Computed values

Within r2SCAN+rVV10, Zn<sub>2</sub>TeSe (space group I-42d) is found to have a crystallographic density D<sub>x</sub> of 5.57 g/cc, an E<sub>hull</sub> (compound itself excluded from the hull) of 14 meV per atom and a cohesive energy of the solid of 2.81 eV per atom.

Fm-3m PbSe(100) on P-62m CaAgAs(10-10), fit 2 was studied in r2SCAN+rVV10, where its work of interfacial separation equals 1.03 J m-2, its closest atomic contact across the interface equals 2.70 Å and its interface dipole equals -0.161 eV.

Within r2SCAN+rVV10, ScMnLa<sub>2</sub>Se<sub>6</sub> (space group P2<sub>1</sub>/c) is found to have an average net Bader charge per La atom of 1.86 e, an average net Bader charge per Mn atom of 1.21 e, an average net Bader charge per Sc atom of 1.77 e and an average net Bader charge per Se atom of -1.12 e.

PbHSe (space group P2<sub>1</sub>/c) was studied in r2SCAN+rVV10, where its formation energy from the elements equals -0.36 eV per atom.

SmNdTl<sub>2</sub>Se<sub>4</sub> (space group P2/m) was studied in r2SCAN+rVV10 (remark: 4f levels left out), where its calculated minimum direct energy gap equals 1.42 eV, its calculated band gap including spin-orbit coupling equals 1.27 eV and its calculated minimum direct band gap with spin-orbit coupling equals 1.38 eV.

Within r2SCAN+rVV10, C4H4BrCuO4PS (space group P21/c) is found to have a mean atomic volume of 12.3 Å3/atom. As measured, it has a volume of 12.62 Å³/atom (291 K, diffraction).

glassy Si<sub>0.79</sub>Li<sub>0.21</sub>O<sub>x</sub> was studied in r2SCAN+rVV10 (remark: a learned potential made the glass), where its mass density ρ<sub>m</sub> equals 2.29 g/cc.

AlHo<sub>2</sub>Si<sub>2</sub> (space group Immm) was studied in DFT-r2SCAN, where its ρ (I ∥ a) at 300 K equals 29 μΩ·cm, its b-axis resistivity at 300 K equals 16 μΩ·cm and its c-axis resistivity at 300 K equals 39 μΩ·cm.

amorphous Zr69Mg31 oxynitride with 23% N was studied in r2SCAN with HSE06's shift (remark: a learned potential made the glass), where its calculated Tauc-plot optical bandgap equals 3.706 eV and its index of refraction (n) for 633 nm light equals 2.247.

Within r2SCAN+rVV10 with HSE06 band edges, a cubic CdF<sub>2</sub> (110)/rhombohedral GeTe (11-20) stack is found to have a hole barrier from CdF<sub>2</sub> into GeTe of -4.85 eV and an electron barrier from GeTe into CdF<sub>2</sub> of -0.332 eV.

ReO<sub>3</sub> (space group P6/mmm) (in the unit cell of WO<sub>3</sub>) was studied in DFT-HSE06, where its near-Fermi-level density of states (DOS, window half-width ≈ 0.2 eV) equals 0.166 states/eV per atom and its average Fermi velocity equals 8.726 10⁵ m/s.

CaC2 (space group P-3m1) was studied in r2SCAN+rVV10, where its crystallographic density D<sub>x</sub> equals 1.87 g/cc, its E<sub>hull</sub> (compound itself excluded from the hull) equals 195 meV per atom, its cohesive energy of the solid equals 5.93 eV per atom and its N(E<sub>F</sub>) equals 0.43 per eV per atom. Measurements on CaC2 (I4/mmm) find a density of 2.2 g/cm³ (298 K).

Within DFT-PBEsol, BiScSe<sub>3</sub> (space group P2<sub>1</sub>/m) (remark: doubtful) is found to have a mean high-frequency relative permittivity of 12.02, a mean κ<sub>lat</sub> (T = 300 K) of 1.888 W m⁻¹ K⁻¹, a mean κ<sub>lat</sub> of the monoisotopic crystal at T = 300 K of 1.895 W m⁻¹ K⁻¹ and a direction-averaged n(0) of 3.466.

PuLaO<sub>2</sub>Br<sub>2</sub> (space group P4mm) was studied in r2SCAN+rVV10, where its VB effective density of states at 300 K equals 6.5e+20 cm⁻³, its valence-band separation E<sub>v1</sub> − E<sub>v2</sub> within the VBM spin channel equals 0.00 eV and its energy separation between the spin-up and spin-down valence-band maxima equals 2.76 eV.

glassy Sn<sub>0.58</sub>Al<sub>0.23</sub>In<sub>0.19</sub>O<sub>1.79</sub> was studied in r2SCAN+rVV10 (remark: a learned potential made the glass; this method failed its lab check; its conductivities tend to be low), where its thermal conductivity at 300 K from Allen-Feldman theory equals 0.835 W m⁻¹ K⁻¹ and its coefficient of thermal diffusivity at 300 K equals 0.336 mm²/s.

Within r2SCAN with HSE06 band edges, Dy on Ca's site in Ca4P6O19 (space group P-1) (site 2i at 0.1 0.65 0.33, in the growth that favours it most) is found to have an E<sub>f</sub>(q = +1, E<sub>F</sub> = E<sub>VBM</sub>) of -3.12 eV and an E<sub>f</sub>(q = -1, E<sub>F</sub> = E<sub>VBM</sub>) of 5.64 eV.